Values from experiment

Co2CuO4 (cubic, Fd-3m, 56 atoms per cell) by measurement -> unit cell volume 522.6 Å³, or 9.33 Å³ per atom
MgInCu4 (F-43m, Z = 4, X-ray diffraction) by measurement -> unit cell volume 351.7 Å³, or 14.66 Å³ per atom
Th2N2Se (Ce2O2S type, P-3m1, 5 atoms per cell, X-ray diffraction) by measurement -> unit cell volume 100.6 Å³, or 20.12 Å³ per atom
CrOF3 (P41, 20 atoms per cell) by measurement -> unit cell volume 238.8 Å³, or 11.94 Å³ per atom
TiFe (CsCl type, Pm-3m, 2 atoms per cell) by measurement -> unit cell volume 26.33 Å³, or 13.17 Å³ per atom
CuSiH2O4 (R-3, hexagonal axes, 144 atoms per cell, diffraction) by measurement -> unit cell volume 1429 Å³, or 9.92 Å³ per atom
U3Si2C2 (I4/mmm, Z = 2, single crystal, X-ray diffraction) by measurement -> unit cell volume 241.1 Å³, or 17.22 Å³ per atom
Fe3C (Pnma, 16 atoms per cell, 120 K, diffraction) by measurement -> unit cell volume 154.7 Å³, or 9.67 Å³ per atom
In2Se3 (alpha, rhombohedral layered, R3m, hexagonal axes, 15 atoms per cell, 300 K, crystallography) by measurement -> unit cell volume 408.7 Å³, or 27.25 Å³ per atom
Fe3O4 (spinel, Fd-3m, 56 atoms per cell) by measurement -> unit cell volume 591.4 Å³, or 10.56 Å³ per atom
NbSnS2 (P63/mmc, 8 atoms per cell, diffraction) by measurement -> unit cell volume 166.2 Å³, or 20.78 Å³ per atom
K2PtCl6 (Fm-3m, 36 atoms per cell, 20 K, diffraction) by measurement -> unit cell volume 900.2 Å³, or 25.00 Å³ per atom